Calculated properties

hexagonal Na₃HoSi₂O₇ (P6₃/m)
functional: r2SCAN
volume per atom: 13.4 Å³ per atom
expt.: volume = 13.59 Å³/atom (294 K, diffraction)

SnF4 (I41/a)
functional: r2SCAN
volume per atom: 11.8 Å³ per atom
expt.: SnF4 (I4/mmm): volume = 13.01 Å³/atom (diffraction)

SrSnNbN3 (P21/c)
functional: r2SCAN
volume per atom: 16.4 Å³ per atom

YAgGa (C2/m)
functional: HSE06
volume per atom: 21.3 Å³ per atom

monoclinic ZrSnS₂Se₂ (C2/m)
functional: r2SCAN+rVV10
volume per atom: 24.2 Å³ per atom

Pt2NiGe (P4/mmm)
functional: r2SCAN
volume per atom: 13.9 Å³ per atom

tetragonal intermetallic IrPtNi₄Al₆ (I4mm)
functional: PBEsol
volume per atom: 12.5 Å³ per atom

tetragonal intermetallic SrHg₂Ga₂ (P4/nmm), -1% (110) biaxial strain
functional: PBEsol
volume per atom: 23.0 Å³ per atom

tetragonal intermetallic Ca₄Rh₂Ag (I4/mmm)
functional: r2SCAN
volume per atom: 24.3 Å³ per atom

Nb
functional: r2SCAN
volume per atom: 18.0 Å³ per atom
expt.: volume = 18.56 Å³/atom (diffraction)

Zn3Cd (Pm-3m)
functional: r2SCAN+rVV10+SOC
volume per atom: 15.9 Å³ per atom

orthorhombic chromium oxide (Cr₂O₅) (Pmmn)
functional: r2SCAN+U+rVV10
volume per atom: 12.6 Å³ per atom

orthorhombic cesium lanthanum iodide (CsLaI₄) (Cmc2₁)
functional: r2SCAN+rVV10
volume per atom: 50.3 Å³ per atom

trigonal ordered Sn₀.₅Ge₀.₅ (P3m1), pressure: 4.5 GPa
functional: LDA
volume per atom: 25.5 Å³ per atom

monoclinic HfSiGe₅C₇ (Cm)
functional: r2SCAN
volume per atom: 12.3 Å³ per atom

La2PdPt3Ga4 (P-4m2)
functional: r2SCAN
volume per atom: 19.5 Å³ per atom